Calculated properties

Experiment gives YPO4 (I41/amd) a linear thermal expansion coefficient of 6.2 10⁻⁶/K (zircon, 293 to 1273 K, dilatometer), a linear thermal expansion coefficient of 5.9 10⁻⁶/K (zircon, along c, 293 to 793 K, high-temperature XRD) and a heat capacity of 99.24 J/(mol K) (298.15 K, experimental value quoted from Gavrichev et al. 2010). GGA-PBEsol predicts that xenotime YPO4 (I41/amd) has a min. optical phonon freq. at Γ (imag. as negative) of 112.2 1/cm, an average linear thermal expansion coefficient at 300 K of 4.626 ppm/°C, a CTE perpendicular to c at 300 K of 4.333 ppm/°C, a c-axis coefficient of thermal expansion (CTE) at 300 K of 5.211 ppm/°C, a Grüneisen γ(300 K) of 0.846 and a heat capacity at constant pressure (300 K) of 100.62 J/(mol K).
GGA-PBEsol predicts that trigonal ordered Ge₀.₂₅Si₀.₇₅ (P3m1, trigonal) has a min. optical phonon freq. at Γ (imag. as negative) of 67.54 1/cm, an average linear thermal expansion coefficient at 300 K of 2.883 ppm/°C, a CTE perpendicular to c at 300 K of 2.705 ppm/°C, a c-axis coefficient of thermal expansion (CTE) at 300 K of 3.239 ppm/°C, a Grüneisen γ(300 K) of 0.452 and a heat capacity at constant pressure (300 K) of 20.81 J/(mol K).
PET-OMAD-S (machine-learned potential) predicts that TiAl3-type TaGa₃ has a min. optical phonon freq. at Γ (imag. as negative) of 95.38 1/cm, an average linear thermal expansion coefficient at 300 K of 17.02 ppm/°C, a CTE perpendicular to c at 300 K of 16.66 ppm/°C, a c-axis coefficient of thermal expansion (CTE) at 300 K of 17.74 ppm/°C, a Grüneisen γ(300 K) of 2.629 and a heat capacity at constant pressure (300 K) of 99.24 J/(mol K).
Experimentally, Cu0.5Ni0.5 (alloy, Fm-3m) has a heat capacity of 24 J/(mol K) (nominal 50/50 alloy). GGA-PBEsol gives L10 NiCu a min. optical phonon freq. at Γ (imag. as negative) of 199.8 1/cm, an average linear thermal expansion coefficient at 300 K of 12.09 ppm/°C, a Grüneisen γ(300 K) of 1.946, a heat capacity at constant pressure (300 K) of 48.72 J/(mol K) and a 298.15 K entropy of 58.62 J/(mol K).
GGA-PBEsol predicts that ilmenite magnesium metastannate (MgSnO3) has a min. optical phonon freq. at Γ (imag. as negative) of 153.7 1/cm, an average linear thermal expansion coefficient at 300 K of 7.627 ppm/°C, a Grüneisen γ(300 K) of 1.241, a heat capacity at constant pressure (300 K) of 95.40 J/(mol K) and a 298.15 K entropy of 83.55 J/(mol K).
PET-OMAD-S (machine-learned potential) gives cubic potassium magnesium hydride (KMgH3) (Pm3̄m, cubic) a min. optical phonon freq. at Γ (imag. as negative) of 181.5 1/cm, an average linear thermal expansion coefficient at 300 K of 16.06 ppm/°C, a Grüneisen γ(300 K) of 0.892, a heat capacity at constant pressure (300 K) of 74.20 J/(mol K) and a 298.15 K entropy of 74.30 J/(mol K).
Experimentally, V3Si (Pm-3n) has a linear thermal expansion coefficient of 8 10⁻⁶/K (293 to 893 K), a heat capacity of 90.8 J/(mol K) (298.15 K) and a standard entropy of 101.46 J/(mol K) (298 K). PET-OMAD-S (machine-learned potential) gives cubic trivanadium silicide (V3Si) a min. optical phonon freq. at Γ (imag. as negative) of 188.6 1/cm, an average linear thermal expansion coefficient at 300 K of 8.463 ppm/°C, a Grüneisen γ(300 K) of 1.629, a heat capacity at constant pressure (300 K) of 89.68 J/(mol K) and a 298.15 K entropy of 93.88 J/(mol K).
GGA-PBEsol gives tetragonal RuCoSi₂ (P4/mmm, tetragonal) a min. optical phonon freq. at Γ (imag. as negative) of 133.3 1/cm, an average linear thermal expansion coefficient at 300 K of 10.52 ppm/°C, a CTE perpendicular to c at 300 K of 13.93 ppm/°C, a c-axis coefficient of thermal expansion (CTE) at 300 K of 3.718 ppm/°C, a Grüneisen γ(300 K) of 2.469 and a heat capacity at constant pressure (300 K) of 92.04 J/(mol K).
In experiments on SrCl2 (Fm-3m), the linear thermal expansion coefficient is 24.2 10⁻⁶/K (300 K, smoothed values, cast specimen, fused quartz push-rod dilatometry), the heat capacity is 75.6 J/(mol K) (298.15 K, evaluated compilation) and the standard entropy is 28 cal/(mol K) (298 K). GGA-PBEsol gives fluorite-type strontium chloride (SrCl2) (Fm3̄m, cubic) a min. optical phonon freq. at Γ (imag. as negative) of 140.8 1/cm, an average linear thermal expansion coefficient at 300 K of 23.24 ppm/°C, a Grüneisen γ(300 K) of 1.835, a heat capacity at constant pressure (300 K) of 74.76 J/(mol K) and a 298.15 K entropy of 114.21 J/(mol K).
PET-OMAD-S (machine-learned potential) gives trigonal BaGaSiH (P3m1, trigonal) a min. optical phonon freq. at Γ (imag. as negative) of 112.6 1/cm, an average linear thermal expansion coefficient at 300 K of 16.15 ppm/°C, a CTE perpendicular to c at 300 K of 7.513 ppm/°C, a c-axis coefficient of thermal expansion (CTE) at 300 K of 33.43 ppm/°C, a Grüneisen γ(300 K) of 1.435 and a heat capacity at constant pressure (300 K) of 77.60 J/(mol K).
GGA-PBEsol predicts that cubic ordered GaSb₀.₂₅As₀.₇₅ (P4̄3m, cubic) has a min. optical phonon freq. at Γ (imag. as negative) of 64.03 1/cm, an average linear thermal expansion coefficient at 300 K of 6.418 ppm/°C, a Grüneisen γ(300 K) of 0.759, a heat capacity at constant pressure (300 K) of 47.08 J/(mol K) and a 298.15 K entropy of 69.32 J/(mol K).
PET-OMAD-S (machine-learned potential) predicts that D022 InPd₃ has a min. optical phonon freq. at Γ (imag. as negative) of 133.1 1/cm, an average linear thermal expansion coefficient at 300 K of 14.33 ppm/°C, a Grüneisen γ(300 K) of 2.698, a heat capacity at constant pressure (300 K) of 99.56 J/(mol K) and a 298.15 K entropy of 152.48 J/(mol K).